Within r2SCAN, CuGa5La6 in Cmmm is found to have a volume per atom of 26.6 Å^3/atom.
Within MACE-MPA-0 (machine-learned potential), L21 Co2ScSn is found to have a volume per atom of 14.8 Å^3/atom. When it is measured, the volume is 14.81 Å³/atom (diffraction).
Ba2Sc2O5 in Pbam (at 2 GPa) was studied in rigid-ion Morse (force field), where its volume per atom equals 15.5 Å^3/atom.
Within r2SCAN, AgCuF6Mg in P-31c is found to have a volume per atom of 12.7 Å^3/atom.
MoTi in Amm2 was studied in HSE06, where its volume per atom equals 15.8 Å^3/atom.
Ag3In2O12P3 in C2/c was studied in r2SCAN+rVV10, where its volume per atom equals 12.1 Å^3/atom.
Within r2SCAN, Mo7Ta in P4/mmm is found to have a volume per atom of 15.9 Å^3/atom.
Al2O3 in Pbca was studied in r2SCAN, where its volume per atom equals 8.4 Å^3/atom. Experimentally, Al2O3 (R-3c) has a volume of 8.50 Å³/atom (diffraction).
Within r2SCAN+rVV10, NbVS3 in P-3c1 is found to have a volume per atom of 17.4 Å^3/atom.
Ga4InSn in P6/mmm was studied in r2SCAN, where its volume per atom equals 22.4 Å^3/atom.
GaI8In2 in C2/m was studied in r2SCAN+rVV10, where its volume per atom equals 40.9 Å^3/atom.
ordered Cd0.5Zn0.5Se0.25Te0.75 in Fmm2 (C2 ordered phase) was studied in HSE06, where its volume per atom equals 30.4 Å^3/atom.
Within HSEsol, LiO2 in Fm-3m is found to have a volume per atom of 7.5 Å^3/atom. In the lab, it shows a volume of 8.59 Å³/atom (diffraction).
Within r2SCAN+rVV10, CdSe in P63mc is found to have a volume per atom of 28.4 Å^3/atom.
Within r2SCAN, In8P4As3Sb in P3m1 is found to have a volume per atom of 27.9 Å^3/atom.
Within SCAN, BeSe in P42/mnm (uniaxial [001] strain of -1%) is found to have a volume per atom of 17.8 Å^3/atom.
Within r2SCAN, CoCuHf4P2 in Pm is found to have a volume per atom of 16.2 Å^3/atom.
Au4In3Sn in Pmm2 was studied in r2SCAN, where its volume per atom equals 21.2 Å^3/atom.
O4RbSbTi in P21/m was studied in r2SCAN, where its volume per atom equals 19.0 Å^3/atom.
InPO4·H2O in P-1 was studied in r2SCAN+rVV10, where its volume per atom equals 10.1 Å^3/atom. Experiment gives InPO4·H2O (P-1) a volume of 10.28 Å³/atom (diffraction).
Within r2SCAN, Ba2Cu2F12Ga in P-1 is found to have a volume per atom of 13.2 Å^3/atom.
L10 CoPt in P4/mmm (uniaxial [001] strain of -0.5%) was studied in PBEsol, where its volume per atom equals 12.9 Å^3/atom. When unstrained CoPt (P4/mmm) is measured, the volume is 13.34 Å³/atom (diffraction).
Within r2SCAN+rVV10, AlO7TaW in P21/c is found to have a volume per atom of 10.6 Å^3/atom.
Within PET-MAD-S 1.6 (machine-learned potential), AsKSeTe in R3m is found to have a volume per atom of 29.4 Å^3/atom.